| Compound | Space group | Case | Functional | Result | observed |
|---|---|---|---|---|---|
| LuNi4P2 | P4_2/mnm | - | Eliashberg theory (on r2SCAN's linear response, with PBEsol's spin-orbit correction) | Sommerfeld coefficient γ (r2SCAN, SOC-corrected where applicable) 13.38 mJ/(mol K²); r2SCAN superconducting critical temperature from the anisotropic Eliashberg equations with any spin–orbit coupling (SOC) correction applied 0.0 K; electron-phonon coupling parameter λel-ph 0.29; superconducting Tc within the isotropic approximation to Eliashberg theory 0.0 K; λ⟨ω²⟩ (r2SCAN, with any SOC correction) 193 meV²; logarithmic average phonon frequency ω_log in r2SCAN, including any spin-orbit correction 21.2 meV | Sommerfeld coefficient = 15.61 mJ/(mol K²) (below 10 K, from the heat capacity, on a polycrystal) |
| NiPdZn10 | Imm2 | +2.25% uniaxial strain along [010], other dimensions held | PBEsol+DMFT | electronic heat capacity coefficient 8.81 mJ/(mol K²) | - |
| Ho7Rh3 | P6_3mc | - | DFT (r2SCAN) | E_hull 4 meV/atom; DOS at EF 0.55 per eV per atom; bare electronic specific heat coefficient γ 12.9 mJ/(mol K²); theoretical density 9.76 g/cm³ | - |
| TiAgAl5 | P4/mmm | - | PBEsol+DMFT | electronic heat capacity coefficient 7.119 mJ/(mol K²) | - |
| Mg14CuBi | P-6m2 | - | DFT (r2SCAN) | E_hull 79 meV/atom; cohesion energy 1.87 eV/atom; DOS at EF 0.39 per eV per atom; bare electronic specific heat coefficient γ 14.9 mJ/(mol K²); theoretical density 2.90 g/cm³; formation energy per atom including spin-orbit coupling 0.016 eV/atom | - |
| Ca2MnPt3 | R-3m | - | DFT (r2SCAN) | E_hull 0.0 meV/atom; cohesion energy 5.02 eV/atom; DOS at EF 0.42 per eV per atom; bare electronic specific heat coefficient γ 5.94 mJ/(mol K²); theoretical density 10.65 g/cm³; formation energy per atom including spin-orbit coupling -0.921 eV/atom | - |
| Gd2RuAl3 | P6_3/mmc | - | DFT (r2SCAN) | E_hull 0.0 meV/atom; cohesion energy 4.81 eV/atom; DOS at EF 0.53 per eV per atom; bare electronic specific heat coefficient γ 7.50 mJ/(mol K²); theoretical density 7.06 g/cm³ | - |
| YAu2Al2 | I4/mmm | - | DFT (r2SCAN) | E_hull 11 meV/atom; cohesion energy 4.41 eV/atom; DOS at EF 0.43 per eV per atom; bare electronic specific heat coefficient γ 5.10 mJ/(mol K²); theoretical density 9.07 g/cm³; formation energy per atom including spin-orbit coupling -0.818 eV/atom | - |
| Mg2FeGa3 | Cmcm | - | DFT (r2SCAN) | E_hull 9 meV/atom; cohesion energy 2.92 eV/atom; DOS at EF 0.28 per eV per atom; bare electronic specific heat coefficient γ 4.02 mJ/(mol K²); theoretical density 5.34 g/cm³ | - |
| TiNbSn2As2 | P4mm | under biaxial strain of +1.5% in the (001) plane | PBEsol+DMFT | electronic heat capacity coefficient 4.884 mJ/(mol K²) | - |
| Co3Si2 | R-3m | - | PBEsol+DMFT | electronic heat capacity coefficient 22.180 mJ/(mol K²) | - |
| Au3Sn2Ge | Cmc21 | - | DFT (r2SCAN) | E_hull 76 meV/atom; cohesion energy 3.46 eV/atom; DOS at EF 0.40 per eV per atom; bare electronic specific heat coefficient γ 5.64 mJ/(mol K²); theoretical density 11.15 g/cm³; formation energy per atom including spin-orbit coupling -0.024 eV/atom | - |